Computed values

NaSnSb [P63mc, no. 186] (temperature: 300) was studied in PET-OMAD, anharmonic (SCPH), at 300 K (on a structure that the potential relaxed and DFT didn't), where its volume at 300 K from SCPH with a machine-learned potential equals 31.64 Å^3/atom and its S_vib (300 K, SCPH, MLIP) equals 137.7 J/(mol K).
BaAuSnBi [Cmcm] (temperature: 300) was studied in PET-OMAD, anharmonic (SCPH), at 300 K, on a structure that the potential relaxed and DFT didn't, where its volume at 300 K from SCPH with a machine-learned potential equals 30.66 Å^3/atom and its S_vib (300 K, SCPH, MLIP) equals 209.6 J/(mol K).
TiRh6SiB3 [P-6m2, no. 187] (temperature: 300) was studied in PET-OMAD, anharmonic (SCPH), at 300 K, on a structure that the potential relaxed and DFT didn't, where its volume at 300 K from SCPH with a machine-learned potential equals 11.71 Å^3/atom and its S_vib (300 K, SCPH, MLIP) equals 283 J/(mol K).
Within PET-MAD, anharmonic (SCPH), at 300 K, on a structure that the potential relaxed and DFT didn't, Zn2SbN3 [Imm2, no. 44] (temperature: 300) is found to have a volume at 300 K from SCPH with a machine-learned potential of 13.05 Å^3/atom and a S_vib (300 K, SCPH, MLIP) of 120.0 J/(mol K).
Within PET-OMAD, anharmonic (SCPH), at 300 K (on a structure that the potential relaxed and DFT didn't), PbBr2 [Fm-3m, no. 225] (temperature: 300) is found to have a volume at 300 K from SCPH with a machine-learned potential of 33.04 Å^3/atom and a S_vib (300 K, SCPH, MLIP) of 160.2 J/(mol K). As measured, PbBr2 (C23, Pnma) has a standard entropy of 161.4 J/(mol K) (298 K). As measured, PbBr2 (Pnma) has a volume of 30.34 Å³/atom (diffraction).
Within PET-MAD, anharmonic (SCPH), at 300 K, on a structure that the potential relaxed and DFT didn't, ZnSnSb2 [I-42d, no. 122] (temperature: 300) is found to have a volume at 300 K from SCPH with a machine-learned potential of 31.65 Å^3/atom and a S_vib (300 K, SCPH, MLIP) of 164.0 J/(mol K).
Within PET-OMAD, anharmonic (SCPH), at 300 K, on a structure that the potential relaxed and DFT didn't, BaNi2Ge [P63/mmc, no. 194] (temperature: 300) is found to have a volume at 300 K from SCPH with a machine-learned potential of 20.27 Å^3/atom and a S_vib (300 K, SCPH, MLIP) of 155.2 J/(mol K).
Within PET-MAD, anharmonic (SCPH), at 300 K, on a structure that the potential relaxed and DFT didn't, Al2SnAs2 [Pnma, no. 62] (temperature: 300) is found to have a volume at 300 K from SCPH with a machine-learned potential of 25.28 Å^3/atom and a S_vib (300 K, SCPH, MLIP) of 153.0 J/(mol K).